Experimental results

Experiments find that K5Zn4Sn5H4S17N (I-4m2, Z = 2, 293 K, diffraction) has a unit cell volume of 1848 Å³.

Experiments find that C7H7N2 (P-1, 32 atoms per cell, 110 K, diffraction) has a unit cell volume of 302.5 Å³.

Experiments find that Sr2FeO3Cl (P4/nmm, 14 atoms per cell) has a unit cell volume of 219.7 Å³.

Experiment gives TiO2 (anatase, I41/amd, Z = 4) a unit cell volume of 135.3 Å³.

Experiment gives VS (NiAs type, P63/mmc, Z = 2) a unit cell volume of 55.84 Å³.

Experiments find that Ba2PbO4 (I4/mmm, 14 atoms per cell) has a unit cell volume of 246 Å³.

Experiments find that Co9S8 (pentlandite, Fm-3m, Z = 4) has a unit cell volume of 977.1 Å³.

Experiments find that SrVPO6 (P21/c, 36 atoms per cell, diffraction) has a unit cell volume of 455.3 Å³.

Experiment gives Mg2Pb (fluorite type (C1), Fm-3m, Z = 4) a unit cell volume of 317.2 Å³.

Experiments find that HoMo6S8 (R-3, hexagonal axes, Z = 3, diffraction) has a unit cell volume of 804.1 Å³.

Experiments find that Cs2NaFeF6 (cubic elpasolite, Fm-3m, 40 atoms per cell, high-pressure form) has a unit cell volume of 667.4 Å³.

Experiment gives H8C2SeS2Br2N4 (P21/c, 76 atoms per cell, diffraction) a unit cell volume of 1058 Å³.

Experiments find that SiC (6H, P63mc, 12 atoms per cell, 300 K) has a unit cell volume of 124.1 Å³.

Experiments find that Ag3AsS3 (proustite, R3c, hexagonal axes, Z = 6) has a unit cell volume of 864.9 Å³.

Experiments find that Sr2TaInO6 (Fm-3m, Z = 4, diffraction) has a unit cell volume of 553.7 Å³.

Experiment gives SrSi2 (P4332, 12 atoms per cell, diffraction) a unit cell volume of 279.1 Å³.

Experiments find that Bi2PbS4 (Pnma, Z = 4, diffraction) has a unit cell volume of 695.9 Å³.

Experiment gives USnAu2 (Fm-3m, Z = 4, diffraction) a unit cell volume of 337.6 Å³.

Experiments find that PrMg (Pm-3m, Z = 1, diffraction) has a unit cell volume of 58.28 Å³.

Experiment gives CoFe2O4 (spinel, Fd-3m, 56 atoms per cell, 293 K) a unit cell volume of 588.5 Å³.

Experiment gives MnTl2SnTe4 (I-42m, Z = 2, 175 K, diffraction) a unit cell volume of 507.6 Å³.

Experiments find that SrF2 (fluorite type (C1), Fm-3m, Z = 4) has a unit cell volume of 194.5 Å³.

Experiments find that KHSO4 (Pbca, Z = 16, diffraction) has a unit cell volume of 1563 Å³.

Experiment gives C9H10N2S (P-1, 44 atoms per cell, 293 K, diffraction) a unit cell volume of 432.9 Å³.